Compound & Space group & Case & experiment & Method & Remark & Result \\
\hline
tetragonal CsO$_2$ & I4/mmm & - & highest zone-centre phonon 1137 cm⁻¹ (300 K, Raman) & PBEsol & without LO-TO splitting & highest optical phonon frequency at Γ 1189 1/cm \\
Cl6 Sn1 Zn1 & R-3 & - & - & PET-MAD-S 1.6+D3(BJ) (machine-learned potential) & - & cell volume per atom 22.4 A^3/atom \\
Ba2 N3 V1 & Cmce & - & - & r²SCAN & - & 1D u$_{rms}$(Ba) at 298 K 0.093 Å; 1D u$_{rms}$(V) at 298 K 0.069 Å; 1D u$_{rms}$(N) at 298 K 0.103 Å \\
alpha′-Ag3In & Pm-3m & Pd substituting for Ag, 1 in 24 & - & PBEsol & doubtful & electronic DOS in a window of about ±0.4 eV centered on the Fermi energy 0.321 states/eV per atom \\
C2H8ClN5O & P-1 & - & - & HSE06+D3 & - & calculated band-gap energy 5.85 eV \\
cubic diamond (C) & - & nearest-neighbor $\mathrm{Al_{C}}$–$\mathrm{Be_{C}}$ pair & - & HSE06 & - & net spin moment at charge +1 2 μB; net spin moment at charge 0 1 μB; net spin moment at charge -1 0 μB \\
CaO$_2$(001) [I4/mmm] on top of SrNiF$_6$(11-20) [R-3m] & - & - & - & r2SCAN+rVV10 with HSE06 band edges & - & VBO (film relative to the substrate) 2.46 eV; CBO (film relative to the substrate) 3.73 eV \\
Ga2AlSb3 & I-4m2 & +1.2% uniaxial strain along [100] & - & r²SCAN & - & lattice parameter c 18.32 Å; density 5.025 g/cm^3; mean nearest-neighbour distance 2.665 Å; shortest bond length from Sb to its first coordination sphere 2.659 Å; maximum distance from Sb to its first-shell neighbors 2.680 Å; mean strain normal to the load axis -0.278 % \\
Ag1 In4 Zr5 & P4/mmm & - & - & r²SCAN & - & interband contribution to ε$_2$ at 3 eV 15; interband contribution to ε$_2$ at 5 eV 11 \\
Ca2PO3N & Pnma & (010) surface, ending in O over Ca2PON & - & r²SCAN & - & calculated surface electronic gap 3.68 eV \\
Pd4SnSb & P4mm & - & - & SevenNet-l3i5 (machine-learned potential) & - & cell volume per atom 18.2 A^3/atom \\
As2 Ga1 Sc6 & P-62m & - & - & r²SCAN & - & site-projected magnetic moment of Ga -0.08 μB; site-projected magnetic moment of As -0.03 μB \\
ordered Rb$_2$Se$_{0.5}$Te$_{0.5}$ & R-3m & - & - & PBEsol & - & Hill shear modulus 6.13 GPa; Hill Young's modulus E$_H$ 16.05 GPa; elastic tensor component C$_{11}$ 21.54 GPa; elastic tensor component C$_{12}$ 9.93 GPa; elastic tensor component C$_{13}$ 10.26 GPa \\
In2 Pb2 S1 Te4 & R3m & on the lattice of Pb2Bi2STe4 & - & r²SCAN & - & electronic DOS in a window of about ±0.2 eV centered on the Fermi energy 0.265 states/eV per atom \\
Na3 Sb1 Sc2 Se6 & C2/m & - & - & r²SCAN & - & ΔE$_f$ -1.47 eV/atom \\
Hg1 S1 & P6$_3$/m & holes & - & HSE06 + spin-orbit coupling & - & (S²σ/τ)_max at T = 300 K 5.1 ×10¹⁰ W/(m K² s); (S²σ/τ)_max at T = 600 K 12 ×10¹⁰ W/(m K² s); (S²σ/τ)_max at T = 900 K 17 ×10¹⁰ W/(m K² s) \\